{"formula": "tetragonal MgWRh₆", "sg": "P4/mmm", "case": "Al incorporated on the Mg sublattice, 1 of 4 replaced", "xc": "rev-vdW-DF2", "near-Fermi-level density of states (DOS, window half-width ≈ 0.4 eV) [states/eV per atom]": 0.818}
{"formula": "Sr3(BO3)2", "sg": "R-3c", "xc": "r²SCAN", "conduction-band effective mass [m_0]": 0.48}
{"formula": "rhombohedral LaAu₄InAl₂", "sg": "R3̄m", "xc": "r²SCAN", "per-atom electron population of the occupied In(5s) states": 1.3, "indium 5s band centre (filled states only, Fermi level at zero) [eV]": -5.49, "per-atom electron population of the occupied In(5p) states": 2.2, "indium 5p band centre (filled states only, Fermi level at zero) [eV]": -3.56, "per-atom electron population of the occupied Al(3p) states": 2.3, "aluminum 3p band centre (filled states only, Fermi level at zero) [eV]": -3.83}
{"formula": "tetragonal SrMg₃SiN₄", "sg": "I4₁/a", "xc": "revPBE+D3", "volume [A^3/atom]": 12.3, "measured": "volume = 12.40 Å³/atom (293 K, diffraction)"}